DFT results

r²SCAN+rVV10 predicts that Y$_2$TeS$_2$ (space group Immm) (for T = 300 K) has a phonon frequency below which 50% of the heat is carried of 64 cm⁻¹ and a phonon frequency below which 90% of the heat is carried of 166 cm⁻¹.
r2SCAN gives RbGeB3O7 (space group Pna21) a magnetic moment per atom of 0.0 μB per atom.
PBEsol+SOC predicts that UBi$_2$O$_6$ (space group P$\bar{3}$m1) ((0001) biaxial strain, ε = +2%) has a CBM effective mass of 8.11 m_0.
r2SCAN predicts that Y$_2$IrCu (space group P4/mmm) has a spectral width of the hyperbolic regime of 0.00 eV and an interband ε$_2$ averaged over 800–2500 nm of 25.
HSE06 gives La2Zr2O7 (space group Fd-3m) a calculated band gap of 5.6 eV.
r2SCAN gives MgF2 (space group Pbcn) a magnetic moment per atom of 0.0 μB per atom.
r²SCAN+rVV10 gives ErSCl (space group Pmmn) (at 600 K) a κ$_{ph}$ of 2.4 W/m-K, a κ$_{lat}$ without phonon-isotope scattering of 2.4 W/m-K, a κ$_L$ at 100 nm grain size of 1.9 W/m-K, a phonon thermal diffusivity D$_{ph}$ of 1.5 mm²/s, a volumetric heat capacity at constant volume of 1.58 MJ/(m³ K) and a heat-capacity-weighted anharmonic phonon linewidth as a percentage of frequency of 4.0.
HSE06 predicts that hexagonal ZnIn$_2$S$_4$ (space group P$\bar{3}$m1) has a calculated smallest direct gap of 1.05 eV. In experiments on ZnIn2S4 (hexagonal, P63mc), the band gap is 2.5 eV (powder, 300 K, UV-Vis diffuse reflectance).
r2SCAN gives MgTaCo4 (space group F-43m) an interband ε$_2$ at 0.5 eV of 97, an interband ε$_2$ at 0.75 eV of 56, an interband ε$_2$ at 1 eV of 53, an interband ε$_2$ at 1.25 eV of 54, an interband ε$_2$ at 1.5 eV of 28 and an interband ε$_2$ at 2 eV of 21.
SCAN0 predicts that GaAlN$_2$ (space group P4/mmm) (under uniaxial strain of +1.5% in the [100] direction) has a calculated band gap of 3.5 eV.
r2SCAN predicts that PdSn$_2$ (space group I4/mcm) has a softest optical mode frequency at q = 0 (negative if unstable) of 58.08 cm⁻¹.
r²SCAN+rVV10 gives CuMn$_2$As$_2$O$_8$ (space group P$\bar{1}$) a largest single-site spin moment (m$_{max}$) of 4.300 μB.
r2SCAN gives HfFe$_5$P$_3$ (space group P2$_1$/m) a Hf 5d orbital occupancy per atom of 3.3, an occupied Hf 5d band centre relative to E$_F$ of -3.61 eV, a Fe 3d orbital occupancy per atom of 6.9, an occupied Fe 3d band centre relative to E$_F$ of -2.65 eV, a P 3p orbital occupancy per atom of 3.8 and an occupied P 3p band centre relative to E$_F$ of -5.68 eV.
r2SCAN predicts that AuCu3-type PuPt$_3$ has a 6d-projected local density of states at the Fermi level per eV per plutonium atom of 0.14, a 5f-projected local density of states at the Fermi level per eV per plutonium atom of 3.60 and a 5d-projected local density of states at the Fermi level per eV per platinum atom of 0.17.
r2SCAN gives WNi$_{14}$Zn (space group P4/mmm) a plasma frequency ω$_p$ of 3.00 eV, a √⟨v_F²⟩ of 2.03 ×10⁵ m/s, a ρ$_{0λ}$ product of 15.5 ×10⁻¹⁶ Ω m², a smallest principal plasma frequency of 2.34 eV, a largest principal plasma frequency of 3.27 eV and a product of bulk resistivity and mean free path (ρ$_{0λ}$) along the optimal axis of 13.6 ×10⁻¹⁶ Ω m².
r²SCAN+U predicts that CrTaO4 (space group Imma) has a ρ of 7.65 g/cc.
r2SCAN predicts that Y$_8$CoZn$_2$ (space group C2/m) has a Zn NQCC (absolute value) of 12.4 MHz and a highest NQR transition frequency for Zn of 3.51 MHz.
r²SCAN+rVV10 predicts that SeO2 (space group P42/mbc) (at 300 K) has a median velocity of phonons carrying heat along the worst-conducting direction of 1.4 km/s and a median heat-carrier lifetime in the least thermally conductive direction of 5.8 ps.
r²SCAN with HSE06 band edges predicts that a vacancy on the S sublattice in CuZn$_2$GaS$_4$ (space group I$\bar{4}$2m) has a ZPL energy for electron capture by the +2 charge state of 1.75 eV, a Franck–Condon relaxation energy on electron trapping by the +2 charge state of 1.23 eV, an average phonon energy for electron capture in charge state +2 of 16 meV, a Huang–Rhys factor S (lower bound, electron capture, q = +2) of 76.3 and a classical CC-diagram barrier to nonradiative electron trapping by a defect of charge +2 of 0.05 eV.
r2SCAN predicts that ScNbNi4Al2 (space group P4/mmm) has a scandium electric field gradient (V$_{zz}$) of -0.34 ×10²¹ V/m², a η of the EFG at Sc of 0.00, a Sc NQCC (absolute value) of 1.81 MHz, a highest NQR transition frequency for Sc of 0.388 MHz, a niobium electric field gradient (V$_{zz}$) of -0.11 ×10²¹ V/m² and a η of the EFG at Nb of 0.00.
r2SCAN gives CaNbRh$_2$ (space group P4/mmm) a resistivity–mean free path product along the worst axis of 15.6 ×10⁻¹⁶ Ω m².
r2SCAN predicts that TbAl$_3$ (space group R$\bar{3}$m) has an interband ε$_2$ averaged over 800–2500 nm of 41.
r²SCAN+U+rVV10 predicts that C$_6$H$_{12}$MnO$_{14}$P$_2$ (space group P$\bar{1}$) has a CBM effective mass of 3.70 m_0.
PBEsol predicts that a neutral Co antisite on the Zr site (next to 12 Co and 4 Zr) in Zr$_3$Co$_8$Zn (space group Cm) (36 atoms per supercell) (remark: doubtful: it relaxed to a cell whose proportions differ from the given one's by over 8%) has a mean density of states in a window of roughly ±0.4 eV centred on E$_F$ of 1.270 states/eV per atom, a spin polarisation in the vicinity of the Fermi level of -43.04 %, a M$_{tot}$ per cell of 19.12 μB and a largest single-site spin moment (m$_{max}$) of 1.476 μB.